DFT results

Sc3Ni4Sn2Si2 (space group Immm) by r²SCAN → field gradient Vzz (Si) 2.47 ×10²¹ V/m², field gradient's asymmetry (Si) 0.99
Ba3Tm2O5Cl2 (space group I4/mmm), Br substituting for Cl, 1 in 4 by HSE → calculated gap between filled and empty levels 5.033 eV, net spin moment of the cell 8 μB, largest spin moment on one atom 1.963 μB
BaGa2Al2 (space group I4/mmm) by r²SCAN → resistivity times mean free path along worst axis 52.4 ×10⁻¹⁶ Ω m²
Ag5Cu2F12 (space group C2/m) by r²SCAN → bulk modulus 68 GPa
Y3RhPt2ZnSn2 (space group Amm2) by r²SCAN → electrons per atom (filled shells, Zn 3d) 10, band centre from the Fermi level (filled shells, Zn 3d) -7.03 eV, electrons per atom (filled shells, Sn 5s) 1.4, band centre from the Fermi level (filled shells, Sn 5s) -7.88 eV, electrons per atom (filled shells, Sn 5p) 2.9, band centre from the Fermi level (filled shells, Sn 5p) -3.04 eV
Ga2AlN3 (space group Imm2) by DD-r2SCANH with spin-orbit coupling → calculated band gap 4.42 eV; vs measured: Ga2AlN3 (alloy, P63mc): band gap 4.09 eV (film, photoluminescence peak)
B2 YZn (space group Pm-3m) by DFT-LDA → density of states within about 0.4 eV of the Fermi level 0.936 states/eV per atom
CsAlSbH (space group R3m) by r2SCAN+rVV10 → hole mass (in the ab plane) 0.37 m_e
C20H28N4NiO14 (space group P-1) by r2SCAN+rVV10 → electron mass (at 22° from a) 5.9 m_e, electron mass (at 19° from b) 22 m_e
VPt4 (space group I4/m) by r²SCAN → elastic constant (C16) -30.3 GPa
SrRu2SiP (space group I4mm), (101) surface, ending in half a plane of Sr over Ru and Si and, on the other side, ending in half a plane of Sr over Ru and P by r²SCAN → mean surface energy 1.85 J/m², mean tensile surface stress averaged over directions 1.5 N/m
BaMoF6 (space group P-1) by r2SCAN+U → electron density of states mass 5.7 m_e, effective density of conduction states at 300 K 3.5e+20 per cm³, distance to the next conduction band of its spin 3.25 eV, distance to the conduction bottom of the other spin 1.07 eV, hole mass 23 m_e, hole density of states mass 17 m_e
Zr3MoRh2 (space group P4/mmm) by r²SCAN → nearest neighbours (Zr–Rh) 2.81 Å, nearest neighbours (Zr–Mo) 2.85 Å
Ti3CoN (space group Cmcm) by r²SCAN → colour CIELAB (L*) 76, colour CIELAB (a*) 2, colour CIELAB (b*) 0.00, colour CIELAB (C*) 2
ScMgIrZn (space group F-43m) by r²SCAN → nearest neighbours (Mg–Ir) 2.77 Å, nearest neighbours (Sc–Ir) 2.77 Å, nearest neighbours (Sc–Zn) 2.77 Å
hexagonal FeGe, -1.5% axial strain in the [0001] direction by PBEsol+DMFT → largest lasting moment of a d shell in the paramagnet 1.155 μB, largest instantaneous moment of a d shell 1.994 μB, mass enhancement of the quasiparticles 2.847
C8H14O4 (space group P1), under biaxial strain of -0.5% in the (010) plane by MACE-MPA-0+D3(BJ) (machine-learned potential) (remark: doubtful: it relaxed to a cell whose proportions differ from the given one's by over 8%) → energy relative to the unstrained cell 0.038 meV/atom, mean in-plane stress, positive in tension -0.131 GPa
gallium selenide (0001) [P-6m2] on a lithium oxide (111) [Fm-3m] substrate by r2SCAN+rVV10 with HSE06 band edges → valence offset (film less substrate) -0.197 eV, conduction offset (film less substrate) -5.08 eV
CaTi3O(PO4)3 (space group P21/m) by r2SCAN+U → electrons per atom (filled shells, Ti 3d) 2.1, band centre from the valence band top (filled shells, Ti 3d) -3.37 eV, electrons per atom (filled shells, P 3p) 1.0, band centre from the valence band top (filled shells, P 3p) -7.75 eV, electrons per atom (filled shells, O 2p) 5.0, band centre from the valence band top (filled shells, O 2p) -5.40 eV
3R-AgInO2, p-type carriers by r2SCAN + spin-orbit coupling (remark: The undoped crystal's own electrons and holes change the coefficient by 10 μV/K or more up to 10¹⁸ per cm³ at 600 K and up to 10¹⁹ at 900 K, and the second set's often at heavier doping and lower temperature too. Those values, of which some even have their sign reversed, hang on the gap, and on giving electrons and holes the same relaxation time. r2SCAN usually makes a gap too narrow. HSE06 gives these bands a gap of 1.61 eV) → Seebeck coefficient at 600 K (doping 1e+18 per cm³) 687 μV/K, Seebeck coefficient at 600 K (doping 1e+19 per cm³) 598 μV/K, Seebeck coefficient at 600 K (doping 1e+20 per cm³) 400 μV/K, Seebeck coefficient at 600 K (doping 1e+21 per cm³) 202 μV/K
sulvanite-type Cu3VTe4, Te-site N, Δμ at the growth limit of lowest defect ΔH_f by r2SCAN+rVV10 with HSE06 band edges → formation energy with Fermi level in mid gap 2.02 eV
(201)-oriented RuGa15Bi8P8 surface (space group P1) by r²SCAN → surface energy 0.58 J/m²
NiAs-type MgTe by r2SCAN+rVV10 → density 4.85 g/cm³, energy above competing phases 23 meV/atom, cohesive energy 3.17 eV/atom; vs measured: MgTe (phase not stated): cohesive energy 2.96 eV per atom (heats of formation); MgTe (wurtzite, P63mc): density 3.85 g/cm³
C10H12N2O4 (space group P-1) by TASK (remark: doubtful) → electron effective mass 3.42 electron masses
Ta3V3In2 (space group I4mm) by MACE-MPA-0 (machine-learned potential) → volume 17.4 Å³ per atom
Fr2NaAmI6 (space group Fm-3m) by r2SCAN+rVV10 shifted to the HSE06 gap → refractive index at long wavelengths 1.91, electronic permittivity 3.65, refractive index at 589 nm 1.85, onset of direct absorption at 1 per μm 1.83 eV, calculated onset above band gap 0.13 eV
Hg2ZnTe3 (space group Cc), Zn antisite on the Hg site, Wyckoff site 4a, (x, y, z) = (0.0, 0.26, 0.5), atomic chemical potentials minimizing the defect formation energy by r2SCAN+rVV10 with HSE06 band edges → formation energy with Fermi level in mid gap 0.07 eV
calcite-type ScBO3 (space group R-3c) by r²SCAN → Frohlich mass (hole) 3.1 m_e, Frohlich mass (electron) 1.6 m_e
(100)-oriented LiBeP surface (space group P4/nmm), top layer half a layer of LiBeP, then LiBeP, from the bulk band edges by r²SCAN → surface electron affinity 3.03 eV
Fe4Co3MnB4 (space group Amm2) by PET-OMat-S (machine-learned potential) → lowest optical phonon at the zone centre (negative if imaginary) 159.6 cm⁻¹
LaSnTe3 (space group C2/m) by r2SCAN+rVV10 shifted to the HSE06 gap → refractive index at long wavelengths 3.59, electronic permittivity 12.9, refractive index at 589 nm 4.52, birefringence at long wavelengths 0.728, birefringence at 589 nm 1.016, onset of direct absorption at 1 per μm 1.11 eV
Ag2MgSiS4 (space group I-4), Mg-site Ni, Δμ at the growth limit of lowest defect ΔH_f by r2SCAN with HSE06 band edges (remark: further charges may be stable) → formation energy with Fermi level in mid gap 0.23 eV